DFT results

AgP3O8 [C2/m, No. 12], CB electrons by HSE06 + SOC => (S²σ/τ)_max at T = 300 K 3.1 ×10¹⁰ W/(m K² s), (S²σ/τ)_max at T = 600 K 8.7 ×10¹⁰ W/(m K² s), (S²σ/τ)_max at T = 900 K 16 ×10¹⁰ W/(m K² s)
Ba2Ti4O9F2 [C2/m], holes by r2SCAN + SOC (remark: The holes are so heavy that they may hop rather than move in bands, which the calculation assumes) => thermopower S with 1e+18 carriers/cm³ at 600 K 828 μV K⁻¹, thermopower S with 1e+19 carriers/cm³ at 600 K 630 μV K⁻¹, thermopower S with 1e+20 carriers/cm³ at 600 K 431 μV K⁻¹, thermopower S with 1e+21 carriers/cm³ at 600 K 230 μV K⁻¹
HfY2MgO6 [R-3, No. 148] by r2SCAN => m_e* 0.71 m₀
Zn2Hg2STe2Se [Pm, No. 6] by PBEsol => calculated energy band gap 0.00 eV
ordered ZnSe0.25Te0.75 [R-3m, No. 166] by PBEsol => mean atomic volume 21.5 Å3/atom
InMgLi2 [Fm-3m, No. 225] by r2SCAN => plasma energy ħω_p 6.78 eV, r.m.s. Fermi speed 10.7 ×10⁵ m/s, λ × ρ_0 11.6 ×10⁻¹⁶ Ω m²
Sb8Se9S3 [P-1], S vacancy, site 2i at 0.18 0.94 0.12 by r2SCAN+rVV10 with HSE06 band edges (remark: further charges may be stable) => transition level ε(2+/0) measured from the VBM 0.85 eV, transition level ε(2+/0) measured down from the CBM 0.64 eV, transition level ε(0/2−) measured from the VBM 1.04 eV, transition level ε(0/2−) measured down from the CBM 0.45 eV
CoSrO2Br [Cmcm, No. 63], neutral Li interstitial, 30-atom cell by HSE06 => net magnetic moment of the simulation cell (spin only) 11 μB, maximum site-projected spin moment 1.749 μB
RuIrW2 [Cmmm, No. 65] by PET-OMAD-S (machine-learned potential) => bulk modulus K 321 GPa
Ga5In2Ag [P21/m, No. 11] by r2SCAN => orbital-resolved DOS at E_F for Ag 4d (eV⁻¹ per Ag atom) 0.061, orbital-resolved DOS at E_F for In 5s (eV⁻¹ per In atom) 0.15, orbital-resolved DOS at E_F for In 5p (eV⁻¹ per In atom) 0.31, orbital-resolved DOS at E_F for Ga 4s (eV⁻¹ per Ga atom) 0.084, orbital-resolved DOS at E_F for Ga 4p (eV⁻¹ per Ga atom) 0.33
SnRu6Zr5 [Immm, No. 71] by r2SCAN => calculated energy band gap 0.00 eV
AuCu3Ba2 [Fmmm, No. 69] by r2SCAN => D(E_F) 0.39 per eV per atom
RhMo2Ta3 [Cmmm, No. 65] by r2SCAN => mean atoms-in-molecules (AIM) charge on Ta 0.83 e, mean atoms-in-molecules (AIM) charge on Mo -0.56 e, mean atoms-in-molecules (AIM) charge on Rh -1.38 e
NbCu2NdBa2O8 [P4/mmm, No. 123] by r2SCAN (remark: has imaginary modes) => maximum imaginary frequency in the phonon spectrum (given as negative) -116 cm^-1, maximum phonon wavenumber 909 cm^-1, frequency of the highest longitudinal optical (LO) mode at the Γ point 673 cm^-1
La2OsAgC [P4/mmm] by r2SCAN => plasma energy ħω_p 4.24 eV, r.m.s. Fermi speed 5.70 ×10⁵ m/s, λ × ρ_0 16.1 ×10⁻¹⁶ Ω m², lowest free-carrier plasma energy 3.69 eV, ħω_p (max) 5.17 eV, best-axis ρλ 12.1 ×10⁻¹⁶ Ω m²
WMnFe3Ge [Amm2] by r2SCAN+rVV10 => density 10.31 g/cc, energy of cohesion 5.11 eV atom⁻¹, D(E_F) 0.612 per eV per atom
In2ZnS4 [R3m, No. 160] by r2SCAN+rVV10 => mean atomic volume 22.7 Å3/atom; vs observed: volume = 22.90 Å³/atom (diffraction)
BiCdPuSb [Pmmm, No. 47] by HSE06 => calculated energy band gap 0.00 eV
Pt2Y3Ca [Pmc21, No. 26] by r2SCAN => absorptive part of the interband relative permittivity at 0.5 eV 61, absorptive part of the interband relative permittivity at 0.75 eV 35, absorptive part of the interband relative permittivity at 1 eV 22, absorptive part of the interband relative permittivity at 1.25 eV 16, absorptive part of the interband relative permittivity at 1.5 eV 16, absorptive part of the interband relative permittivity at 2 eV 17
MoSe2 [P-6m2] by mTASK => lowest photon energy hν with α ≥ 10 μm⁻¹ 1.890 eV, reflectance (589 nm) 35.12 %, real refractive index (589 nm) 3.802, 589 nm extinction coefficient 0.618, real refractive index (193 nm) 1.754, 193 nm extinction coefficient 2.222; vs observed: MoSe2 (2H, P63/mmc): refractive index = 4.83 (at 750 nm, Kramers-Kronig reflectivity)
YCdIn [P63mc] by r2SCAN => Re(ε) at 633 nm -1.4, Im(ε) at 633 nm 20
ramanite-(Cs) (CsB5O6(OH)4·2H2O) by r2SCAN+rVV10 => E_above_hull 2 meV/atom, energy of cohesion 5.19 eV atom⁻¹, density 2.33 g/cc
RuV3 [Fm-3m, No. 225] by r2SCAN => Re(ε) at 633 nm -3.8, Im(ε) at 633 nm 35
Zr3Sn2Se8(110) [C2/m, No. 12], 6.7 Å film by HISS => surface electron affinity (EA) 4.18 eV
Ni3Fe [I4/mmm, No. 139] by OFR2 => net spin moment 1.17 μB per atom; vs observed: Ni3Fe (Cu3Au type, Pm-3m): saturation moment per atom = 1.2 μB (0 K, ordered state)
AlMn5 [P4/mmm, No. 123] by LAK (remark: doubtful: the run may have ended in a false, metastable or unconverged electronic or spin state) => DOS within ~0.2 eV of E_F 0.604 states/eV per atom, electron spin polarization in an energy window around E_F -42.27 %, maximum site-projected spin moment 3.610 μB
sigma-Ta2Al [P42/mnm], +1.2% biaxial strain in the (001) plane by EAM (force field) => strain energy 4.345 meV/atom, avg. in-plane stress (+ = tension) 3.141 GPa
Ti4AlGe7 [I-4m2] by r2SCAN => E_form -0.45 eV atom⁻¹
SnMn3Cl8 [R-3m, No. 166] by r2SCAN+U+rVV10 => main component V_zz of the EFG tensor at Mn 1.85 ×10²¹ V/m², quadrupole asymmetry parameter for manganese 0.69, Mn quadrupolar coupling constant C_Q (absolute value) 14.8 MHz, max. NQR freq. (Mn) 4.11 MHz, main component V_zz of the EFG tensor at Sn 4.02 ×10²¹ V/m², quadrupole asymmetry parameter for tin 0.00
Al12Mn5Eu2 [R-3m, No. 166], dilute Cu dopant by r2SCAN (remark: it replaces Mn) => heat of solution ΔH_sol at the solubility limit 0.24 eV, solute-induced volume change -2.2 Å³ per solute atom
VOF [Pnma, No. 62] by r2SCAN+U => mean atoms-in-molecules (AIM) charge on V 2.00 e, mean atoms-in-molecules (AIM) charge on O -1.22 e, mean atoms-in-molecules (AIM) charge on F -0.78 e
AlAg3 [Imm2, No. 44] by r2SCAN => Re(ε) at 633 nm -14, Im(ε) at 633 nm 14